Ba14Ir3Au6 (#156) / r2SCAN meta-GGA / Ba–Ir nearest-neighbor distance 2.84 Å / Ba–Au nearest-neighbor distance 3.20 Å
Sr7Ge6 (#62) / r2SCAN meta-GGA / shear modulus G 25.9 GPa / Young's modulus of elasticity 62.9 GPa / Poisson's ratio ν 0.22 / D_calc 4.41 g/cc / bulk modulus under hydrostatic loading 36.6 GPa / Ranganathan–Ostoja-Starzewski anisotropy index 0.23
Co6AgCu7 (#38) / DFT (PBEsol) / formation enthalpy 0.1 eV/atom
Ca4Pt7Ge6 (#229) / r2SCAN meta-GGA (remark: metallic, and in good metals electrons carry most of the heat) / ratio of bulk modulus to shear modulus 1.78 / longitudinal speed of sound 4.30 km s⁻¹ / shear-wave speed c_s 2.44 km s⁻¹ / mean sound speed 2.71 km s⁻¹ / T_Debye 308 K / lower limit of lattice thermal conductivity 0.75 W/m·K
Ti6TaZn3Ga18 (#99) / r2SCAN meta-GGA / D_calc 7.47 g/cc / atomization energy per atom 3.63 eV/atom / density of states at the Fermi level 0.256 per eV per atom
Ag2CuAlTe4 (#82) / r2SCAN+rVV10 / calculated E_gap 0.0 eV
B2 VRu (Pm-3m) / r2SCAN meta-GGA / volume 13 Å3/atom [experiment: volume 13.37 Å³/atom (diffraction)]
Ag(AsF6)F (Imma) / HSE06 hybrid DFT / maximum absolute local magnetic moment on Ag (atomic-sphere integration) 0.59 Bohr magnetons
La3ZnSn3 (#12) / r2SCAN meta-GGA / N(E_F) with SOC 0.61 per eV per atom
TaTe5 (#63) / r2SCAN+rVV10 / Drude plasma energy ħΩ_p 3.32 eV / rms band velocity at the Fermi level 5.43 ×10⁵ m/s / interconnect figure of merit ρλ 30.8 ×10⁻¹⁶ Ω m² / smallest intraband plasma frequency 0.76 eV / largest principal value of ω_p 4.48 eV / resistivity–mean free path product along the best axis 20.1 ×10⁻¹⁶ Ω m²
Cu12GaGe3 (P4/mmm) / r2SCAN meta-GGA / R(450 nm) 45 % / R(550 nm) 78 % / R(633 nm) 87 % / R(650 nm) 87 %
ZrAu2Zn (#225) / r2SCAN meta-GGA / N(E_F) with SOC 0.40 per eV per atom
K2HgReCl8 (#10) / r2SCAN+rVV10 shifted to the HSE06 gap / static refractive index n(0) 1.79 / clamped-ion dielectric permittivity ε(∞) 3.22 / n(589 nm) 1.84 / static electronic birefringence 0.104 / birefringence Δn at 589 nm 0.113 / Abbe number 19
Eu5Ta4O15 (P-3m1) / HSE06 hybrid DFT / calculated E_gap 1.2 eV
SrZn2O3 (Immm), at 300 K / r2SCAN meta-GGA / third- to second-order force ratio F_3/F_2 in percent at classical thermal displacements 19 / percent 4-phonon contribution to τ⁻¹ of heat-carrying phonons 11 / coherence contribution to lattice thermal conductivity in percent 10
a-Sb–Te–Se (39 at.% Sb, 21 at.% Te and 40 at.% Se) / r2SCAN+rVV10 (remark: a learned potential made the glass) / material density 5.47 g/cc